LDA gives TiAgAl2 in I-4m2, No. 119 a density of states within about 0.2 eV of the Fermi energy of 0.765 states/eV per atom and a Fermi velocity averaged over the Fermi surface of 3.763 10⁵ m/s.

r²SCAN+rVV10 predicts that ZnTaO3F in P21, No. 4 has a calculated VBM–CBM gap of 4.1 eV.

PBEsol+DMFT at 600 K, paramagnetic gives BaLaV2O6 in P4/mmm (double counting: following, kelvin: 600) a paramagnetic DMFT band gap of 0.0 eV, a DMFT mass renormalization of 2.5, a DMFT electronic specific heat coefficient per formula unit of 34.2 mJ/(mol K²), a largest long-lived local moment along one axis in paramagnetic DMFT of 1.0 Bohr magnetons and a largest instantaneous local magnetic moment along one axis from DMFT of 1.77 Bohr magnetons.

PBEsol predicts that half-Heusler LiAlSi (remark: without LO-TO splitting) has a highest optical phonon frequency at Γ of 372 cm⁻¹.

r²SCAN gives LaSbS in P4/nmm, No. 129 a volumetric mass density of 6.08 g/cm3, an E_hull (compound itself excluded from the hull) of -82 meV atom⁻¹, a cohesive energy of 4.97 eV atom⁻¹ and an electronic DOS g(EF) of 0.09 per eV per atom.

r²SCAN+rVV10 predicts that ZrBrCl2 in Pmmn, No. 59 has a net magnetic moment μ of 0.0 μ_B/atom.

r²SCAN+rVV10 predicts that As4O6 in I-43m, No. 217 has a formation energy per atom of -1.2 eV atom⁻¹. As measured, As4O6 (phase not stated) has a formation enthalpy of -1.362 eV/atom (298 K).

PBE predicts that Heusler Ru2FeSn has a largest atomic magnetic moment of 3.15 Bohr magnetons, a spontaneous magnetization of 0.80 T, a modulus of the electron spin polarization P(EF) of 69 % and an E(lowest non-FM order) − E(FM) of 80 meV per magnetic atom. In experiments on it, the ordered moment is 3.16 μB (for Fe, 15 K, neutron powder diffraction) and the saturation moment per atom is 0.825 μB (Heusler, 77 K, in a field of 7 kOe).

r²SCAN+rVV10 predicts that alpha-B (under biaxial strain of -1% in the (0001) plane) has a harmonic mean of the directional hole effective masses of 0.261 m_0, an E_strain of 2.779 meV atom⁻¹ and an average in-plane stress (tensile positive) of -6.051 GPa. In the lab, unstrained B (β-rhombohedral, R-3m) shows a hole mass of 1.8 m_e.

HSE06 gives sodium substituting for potassium (Na_K) in K2SbNbO6 in Pmm2, No. 25 (on 1 of 8 sublattice sites) a calculated largest spacing between adjacent energy levels near the Fermi level of 2.423 eV and a calculated electronic gap between occupied and empty levels of 2.423 eV.

PBEsol, at 300 K with vibrations gives Zr3IrTe3 in P63/m, No. 176 a finite-temperature volume V at 300 K (DFT-PBEsol, vibrations included) of 28.66 A^3/atom.

PET-MAD-S 1.6 (machine-learned potential) gives InPS4 in I-4, No. 82 (remark: without LO-TO splitting) a highest optical phonon frequency at Γ of 533 cm⁻¹.

PBEsol predicts that wurtzite ZnO (external pressure of 2 GPa) (remark: without LO-TO splitting) has a highest optical phonon frequency at Γ of 542 cm⁻¹. As measured, ZnO (P63mc) at ambient pressure has a highest zone-centre phonon of 551.7 cm⁻¹ (single crystal, 10 K, inelastic neutron scattering).

PBEsol gives zinc-blende SiC (-2.4% uniaxial deformation along [110]) a volumetric mass density of 3.277 g/cm3, a mean nearest-neighbour (NN) spacing of 1.868 Å, a shortest C nearest-neighbour distance of 1.868 Å, a longest center-to-vertex distance in the C coordination polyhedron of 1.884 Å and an average Poisson strain of 0.367 %. In experiments on unstrained SiC (β, F-43m), the density is 3.2 g/cm³ (powder).

PBEsol gives cassiterite (SnO2) (Pnnm starting model) a B0 of 192 GPa. When it is measured, the bulk modulus is 218 GPa (rutile, K' fixed at 7).

r²SCAN gives Ba5Cu42P10 in Pmm2, No. 25 a volumetric mass density of 7.19 g/cm3, an E_hull (compound itself excluded from the hull) of 32 meV atom⁻¹, a cohesive energy of 3.91 eV atom⁻¹ and an electronic DOS g(EF) of 0.28 per eV per atom.

HSE06@PBE predicts that an atomically thin sheet of WMoSe3Te in Pmc21, No. 26 (1-layer) (remark: doubtful) has a surface ionization energy of 5.4 eV.

PBEsol predicts that TaVN in P3m1, No. 156 has a lowest optical-branch frequency at the BZ center (negative for an imaginary mode) of 169.6 cm⁻¹, a phonon-limited basal-plane resistivity at 300 K of 15.63 μΩ cm, a c-axis ρe-ph at 300 K of 12.86 μΩ cm, a λe-ph of 0.363 and a conduction-electron mean free path at 300 K of 7.264 nm.

PBEsol gives In3GaSb4 in P-43m an isotropic aggregate VP of 3.626 km/s, a vt (polycrystal) of 1.981 km/s and a θD from elastic constants of 204.9 K.

Boltzmann equation in PET-OMAD (on a structure that the potential relaxed and DFT didn't) predicts that ScGaSeS2 in Pmn21 (temperature: 300) has a phonon mean free path at which the normalized cumulative κL reaches 0.5 (BTE with an MLFF, T = 300 K) of 33.5 nm.

PET-MAD-S 1.6 (machine-learned potential) gives Pt6InBi in P4/mmm, No. 123 a lowest optical-branch frequency at the BZ center (negative for an imaginary mode) of 60.01 cm⁻¹.

PBEsol gives RbCd2Sb2 in I4/mmm a formation energy per atom of -0.2 eV atom⁻¹.

optB88-vdW gives rock-salt NaCl in Fm-3m (+1.5% biaxial strain in the (001) plane) a calculated minimum direct band gap of 5.082 eV. In experiments on unstrained NaCl (Fm-3m), the band gap is 8.81 eV.

a learned potential, quasi-harmonic to first order, on a structure that the potential relaxed and DFT didn't gives Mg4Rh6AlP6 in Im-3m, No. 229 an αc (300 K, MLIP) of 9.6 ppm/°C.

r²SCAN gives K3MoF6 in Fm-3m, No. 225 a volumetric mass density of 2.98 g/cm3 and a cohesive energy of 4.21 eV atom⁻¹. When K3MoF6 (Fm-3m) is measured, the density is 3.23 g/cm³ ((NH4)3FeF6 type).

PBEsol gives fcc Tc a B0 of 324 GPa. Measurements on Tc (hcp, P63/mmc) find a bulk modulus of 278 GPa (polycrystal, 298 K).

PBE predicts that indium substituting for silver (In_Ag) (3-fold site) in Ag5Pb2O6 in P-31m, No. 162 (on 1 of 10 sublattice sites) (remark: doubtful: it includes the strain energy of another functional's geometry) has a substitutional energy of -1.4 eV.

r²SCAN, of the electrons alone, at long wavelengths predicts that CsInF4 in P4/mmm, No. 123 has a refractive index n of 1.472 and a birefringence of 0.005.

HSE06 gives CsPbSb in Cmc21, No. 36 a calculated Eg (direct) of 0.84 eV.

MACE-MPA-0+D3(BJ) (machine-learned potential) predicts that an atomically thin sheet of Hf2ZrTi2S10 in C2, No. 5 (number of layers: 2) has a cleavage energy Ecl of 0.4 J/m^2.

DD-r²SCANH with spin-orbit coupling gives Zn2GeO4 in P4122, No. 91 a DD-r2SCANH minimum direct gap minus fundamental gap of 0.02 eV.

r²SCAN predicts that Sm2TlGe2 in P4/mbm, No. 127 has an average volume per atom of 25 A^3/atom.